Computed values

[r2SCAN meta-GGA] CuMnPt2 in P4/mmm: hull distance = 22 meV per atom, cohesion energy = 5.09 eV atom⁻¹, theoretical density = 15.03 g/cm³, ΔHf (incl. SOC) = -0.450 eV atom⁻¹
[r²SCAN with spin–orbit coupling] strontium metavanadate in Pnma, p-type transport (remark: The holes are so heavy that they may hop rather than move in bands, which the calculation assumes): thermopower at 600 K for a doping level of 1e+18 cm⁻³ = 857 μV/K, thermopower at 600 K for a doping level of 1e+19 cm⁻³ = 659 μV/K, thermopower at 600 K for a doping level of 1e+20 cm⁻³ = 461 μV/K, thermopower at 600 K for a doping level of 1e+21 cm⁻³ = 266 μV/K
[rev-vdW-DF2] SO2 in Aea2, +0.8% uniaxial strain along [100] (remark: doubtful: two programs disagree under rev-vdW-DF2): average volume per atom = 17.3 Å3/atom; vs measured: unstrained SO2 (Aea2): volume = 18.45 Å³/atom (143 K, diffraction)
[r2SCAN meta-GGA] Ba2Ti7O16 in R-3: electron effective mass = 7.10 m0
[r²SCAN+rVV10] P6_3/mmc AuSn(0001) deposited on P6_3/m silicon nitride (10-10): closest atomic contact across the interface = 2.10 Å, dipole-induced potential shift at the interface = -1.97 eV
[r2SCAN meta-GGA] Pd8PtV2 in C2/m: plasma frequency = 3.28 eV, square root of the mean-square Fermi velocity = 2.79 ×10⁵ m/s, ρλ = 15.0 ×10⁻¹⁶ Ω m², ħω_p,min = 2.91 eV, largest intraband plasma frequency = 3.52 eV, best-axis ρλ = 13.4 ×10⁻¹⁶ Ω m²
[r2SCAN meta-GGA] C2NbSc2 in R-3m: Sc 3d partial density of states at the Fermi level per eV per Sc atom = 0.53, Nb 4d partial density of states at the Fermi level per eV per Nb atom = 0.45, C 2p partial density of states at the Fermi level per eV per C atom = 0.12
[r²SCANh] InLi in Fd-3m: C33 = 54.2 GPa, C44 = 42.0 GPa, C66 = 42.0 GPa; vs measured: C44 = 26.36 GPa (single crystal, 293 K, ultrasonic)
[r²SCAN+rVV10] P3_121 barium zincate (01-12) deposited on F-43m copper(I) iodide (110): separation work = 0.84 J/m², closest atomic contact across the interface = 1.87 Å, dipole-induced potential shift at the interface = -0.74 eV
[r²SCAN+rVV10] C8H6BrCl3O in P-1: E_form = -0.17 eV atom⁻¹
[r2SCAN meta-GGA] NiTaW in Ima2: average volume per atom = 14.7 Å3/atom
[r²SCAN+U+rVV10] Cl6CoCrTl in C2: effective electron mass in the c direction = 2.4 m0, effective mass of electrons along the crystallographic a axis = 3.6 m0, me* along b = 4.6 m0